DFT results

Q: What does r²SCAN give for Zn$_{3}$Al$_{2}$O$_{6}$ [R3m, rhombohedral] (remark: without LO-TO splitting)?
A: The highest zone-center phonon frequency is 739 cm-1.

Task: estimate the PBEsol result for TaAsSe [Pbcm, orthorhombic] (remark: without LO-TO splitting).
Answer: highest zone-center phonon frequency 304 cm-1

Q: What does r²SCAN give for monoclinic ZrO2 [P21/c] (at 5 GPa) (remark: without LO-TO splitting)?
A: The highest zone-center phonon frequency is 754 cm-1.
In the lab, ZrO2 (monoclinic, P21/c) at ambient pressure shows a highest zone-centre phonon of 753 cm⁻¹ (powder, Raman spectroscopy).

Q: What does PET-OMat-S (machine-learned potential) give for NbW [Fd$\bar{3}$m, cubic] (-3% uniaxial deformation along [001]) (remark: without LO-TO splitting)?
A: The highest zone-center phonon frequency is 248 cm-1.

Task: estimate the PBEsol result for LaMn$_{2}$SbAs [Cmcm, orthorhombic] (remark: without LO-TO splitting).
Answer: highest zone-center phonon frequency 278 cm-1

Q: What does MACE-MPA-0+D3(BJ) (machine-learned potential) give for Ca$_{2}$Sc$_{2}$O$_{5}$ [P4/mmm, tetragonal] (remark: without LO-TO splitting)?
A: The highest zone-center phonon frequency is 777 cm-1.

Q: What does MACE-MPA-0 (machine-learned potential) give for TlAlPAs [P3m1, trigonal] (remark: without LO-TO splitting)?
A: The highest zone-center phonon frequency is 380 cm-1.

Q: What does HSE06 give for NiCuBi$_{2}$ [P$\bar{3}$m1, trigonal] (remark: without LO-TO splitting)?
A: The highest zone-center phonon frequency is 188 cm-1.

Q: What does r²SCAN give for ordered AlAs$_{0.8}$Sb$_{0.2}$ [R3m, rhombohedral] (remark: without LO-TO splitting)?
A: The highest zone-center phonon frequency is 387 cm-1.

Task: estimate the PBEsol result for CaPbY$_{4}$O$_{8}$ [F$\bar{4}$3m, cubic] (remark: without LO-TO splitting).
Answer: highest zone-center phonon frequency 545 cm-1

Q: What does PET-OMAD-S (machine-learned potential) give for Pb$_{2}$SrS$_{3}$ [P$\bar{3}$m1, trigonal] (remark: without LO-TO splitting)?
A: The highest zone-center phonon frequency is 236 cm-1.

Task: estimate the HSE06 result for BTaO$_{4}$ [F$\bar{4}$3m, cubic] (remark: without LO-TO splitting).
Answer: highest zone-center phonon frequency 1179 cm-1

Task: estimate the PBEsol result for Ba$_{2}$LaNbO$_{6}$ [R$\bar{3}$, rhombohedral] ((0001) in-plane biaxial strain of +0.8%) (remark: without LO-TO splitting).
Answer: highest zone-center phonon frequency 744 cm-1

Q: What does AM05+SOC give for B2 IrAl (at 16 GPa) (remark: without LO-TO splitting)?
A: The highest zone-center phonon frequency is 339 cm-1.

Task: estimate the r²SCAN+U result for Sr2MnTiO6 [P4/mmm] (remark: without LO-TO splitting).
Answer: highest zone-center phonon frequency 788 cm-1

Task: estimate the r²SCAN result for CaAlO(BO3) [C2/c] (remark: without LO-TO splitting).
Answer: highest zone-center phonon frequency 1386 cm-1

Q: What does r²SCAN give for NiAs-type PdTe (remark: without LO-TO splitting)?
A: The highest zone-center phonon frequency is 166 cm-1.

Task: estimate the SevenNet-0 (machine-learned potential) result for Ni$_{3}$Al$_{2}$Si [P4/mmm, tetragonal] (remark: without LO-TO splitting).
Answer: highest zone-center phonon frequency 313 cm-1

Task: estimate the r²SCAN+rVV10 result for CuGaI$_{4}$ [I$\bar{4}$, tetragonal] (remark: without LO-TO splitting).
Answer: highest zone-center phonon frequency 213 cm-1

Q: What does PET-MAD-S 1.6 (machine-learned potential) give for MgHg$_{5}$Se$_{4}$Te$_{2}$ [P3m1, trigonal] ((0001) in-plane biaxial strain of +1%) (remark: without LO-TO splitting)?
A: The highest zone-center phonon frequency is 253 cm-1.

Q: What does r²SCAN give for GaAl2As3 [Imm2] (at 1 GPa) (remark: without LO-TO splitting)?
A: The highest zone-center phonon frequency is 368 cm-1.

Q: What does MACE-MPA-0 (machine-learned potential) give for Mn$_{2}$RuC$_{6}$N$_{6}$ [P$\bar{3}$1m, trigonal] (remark: not the ground state; without LO-TO splitting)?
A: The highest zone-center phonon frequency is 2115 cm-1.

Task: estimate the SevenNet-0 (machine-learned potential) result for TaSe2F [Imma] (remark: without LO-TO splitting).
Answer: highest zone-center phonon frequency 336 cm-1

Q: What does HSE06 give for Ag$_{2}$CdGeS$_{4}$ [I$\bar{4}$2m, tetragonal] (remark: without LO-TO splitting)?
A: The highest zone-center phonon frequency is 381 cm-1.